At the r2SCAN meta-GGA level, CaNi3Zn8 (C2, #5) shows a formation energy per atom of -0.23 eV atom⁻¹.

According to DFT (PBEsol), Mg4Se3O5 (R3, #146) (remark: doubtful: the cell and its end members may not have kept one structure) has an alloy formation enthalpy from the Pa-3 parent compounds MgO2 and MgSe2 of 87.03 meV per atom.

According to DFT (PBEsol), BaSr3Cl4F4 (I4mm) has a static dielectric constant κ of 9.3.

According to r2SCAN meta-GGA, Ba3N2 (R-3c, #167) has a lowest zone-centre optic mode frequency (negative when imaginary) of 58.54 cm⁻¹.

At the r2SCAN shifted to the HSE06 gap level, PtGeO4 (P2/m, #10) shows a calculated absorption onset relative to the band gap of 0.00 eV, a photon energy hν at the 10 per micron onset of direct absorption of 1.43 eV, a direct optical absorption coefficient α at λ = 589 nm of 2.0 per μm and an ideal solar conversion efficiency of a 0.5 micron thick PV cell without phonon-assisted absorption of 30.4 %.

According to HSE06 hybrid DFT, zinc-blende ZnTe has a calculated Eg of 2.32 eV. Experimentally, it has a band gap of 2.26 eV.

At the r2SCAN+rVV10 level, CuVO(SeO3)2 (P2_1/c, #14) shows a nearest-neighbour V–O distance of 1.61 Å, a nearest-neighbour Se–O distance of 1.68 Å and a nearest-neighbour Cu–O distance of 1.93 Å.

According to r2SCAN+rVV10, CaMgS2 (Fd-3m, #227) has a density of 2.66 g/cc, a formation energy ΔEcp relative to the most competing phases of 27 meV per atom and an atomisation energy per atom of 4.61 eV atom⁻¹.

According to HSE06 hybrid DFT, the (001) face of Ba2InSn (P2_1/m, #11) (outermost layer Ba, subsurface Sn, from the bulk band edges) has an E_vac − E_VBM of 1.85 eV.

According to r2SCAN with HSE06 band edges, a C dopant on a P site (C(P)) in beta-CdP2 (site 8b, x/a = 0.02, y/b = 0.02, z/c = 0.63) has a spectral width of the emission at T = 300 K (e⁻ capture, initial q = 0) of 0.27 eV.

According to r2SCAN+rVV10, SrCr4Se8 (R-3m, #166) (for T = 600 K) has a phonon frequency at 50% of cumulative κ_lat (grain size 100 nm) of 44 cm⁻¹ and a phonon frequency at 90% of cumulative κ_lat (grain size 100 nm) of 99 cm⁻¹.

At the r2SCAN meta-GGA level, Ca2Pd6P (R-3m, #166) shows an imaginary part of the interband dielectric function at 3 eV of 12 and an imaginary part of the interband dielectric function at 5 eV of 5.3.

According to r2SCAN+rVV10 shifted to the HSE06 gap, TlPbPrBr6 (P-31c, #163) (remark: 4f levels left out) has a photon energy hν at the 1 per micron onset of direct absorption of 4.42 eV, a calculated absorption onset relative to the band gap of 0.20 eV, a photon energy hν at the 10 per micron onset of direct absorption of 4.64 eV, a direct optical absorption coefficient α at λ = 589 nm of 0.00 per μm and an ideal solar conversion efficiency of a 0.5 micron thick PV cell without phonon-assisted absorption of 0.0 %.

According to HSE06 hybrid DFT, Hf5GeN8 (R-3m) (remark: doubtful: it includes the strain energy of another functional's geometry) has an alloy formation enthalpy from the Fd-3m parent compounds Ge3N4 and Hf3N4 of 111.5 meV per atom.

At the r2SCAN meta-GGA level, Be3SiAs2Se2 (Pmc21) shows a calculated Eg of 1.66 eV.

At the r2SCAN+rVV10 level, BAs (111)B [F-43m] covered by Ti (0001) [P6_3/mmc] (remark: this method failed a lab check: work of separation) shows an ideal work of separation of 3.94 J m⁻².